DFT results

At the hybrid DFT (HSE06) level, PuRb2CsF6 in P2_1/c shows a calculated lowest direct bandgap of 3.29 eV. At the hybrid DFT (HSE06) level, C5H10N2O8Zn in P-1 shows a calculated lowest direct bandgap of 5.11 eV and a calculated E_gap with SO coupling of 5.02 eV. At the hybrid DFT (HSE06) level, RbPbCuF6 in Imma shows a calculated lowest direct bandgap of 1.53 eV and a calculated E_gap with SO coupling of 1.52 eV. At the hybrid DFT (HSE06) level, GaLa3OS5 in Pnma shows a calculated lowest direct bandgap of 2.01 eV and a calculated E_gap with SO coupling of 1.99 eV. As measured, GaLa3OS5 (Pnma) has a band gap of 2.3 eV (diffuse reflectance). According to GW (G0W0 from r2SCAN), cinnabar-type mercury selenide in P3_221 has a calculated lowest direct bandgap of 1.57 eV, a QP renormalization factor Z_VBM of 0.76, a quasiparticle residue at the bottom of the conduction band of 0.78, a calculated E_gap with SO coupling of 1.47 eV and a calculated minimum direct band gap with spin-orbit coupling of 1.52 eV. Experimentally, HgSe (F-43m) has a band gap of 0.0 eV (zero-gap material). According to r2SCAN+U, Ti3SiO6 in P-1 has a calculated lowest direct bandgap of 0.91 eV. According to hybrid DFT (HSE06), Ba2YbTaO6 in I4/m has a calculated lowest direct bandgap of 5.03 eV. At the hybrid DFT (HSE06) level, Cu2KAsS3 in P-1 shows a calculated lowest direct bandgap of 2.20 eV and a calculated E_gap with SO coupling of 2.15 eV. According to hybrid DFT (HSE06), KTlSe2H2 in I4/m has a calculated lowest direct bandgap of 2.44 eV, a calculated E_gap with SO coupling of 2.20 eV and a calculated minimum direct band gap with spin-orbit coupling of 2.20 eV. At the HSE06+D3 level, bismuth selenochloride in Pnma shows a calculated lowest direct bandgap of 2.44 eV, a mass density of 6.77 g/cm3 and a ΔE vs. competing phases of 17 meV/atom. According to hybrid DFT (HSE06), C8H14Cl2N2O2Pd in P-1 has a calculated lowest direct bandgap of 4.10 eV and a calculated E_gap with SO coupling of 4.06 eV. At the SCAN level, NbKN2 in I-42d shows a calculated lowest direct bandgap of 2.65 eV. At the r2SCAN+U level, SrCeO2Br in Cmc21 shows a calculated lowest direct bandgap of 0.82 eV. According to hybrid DFT (HSE06), orthorhombic indium molybdate has a calculated lowest direct bandgap of 5.66 eV, a mass density of 3.68 g/cm3 and a ΔE vs. competing phases of -87 meV/atom. At the hybrid DFT (HSE06) level, TiP2S6 in P4_2/m shows a calculated lowest direct bandgap of 2.00 eV and a calculated E_gap with SO coupling of 1.85 eV. At the hybrid DFT (HSE06) level, CsMgCl3·6H2O in C2/c shows a calculated lowest direct bandgap of 6.40 eV and a calculated E_gap with SO coupling of 6.36 eV.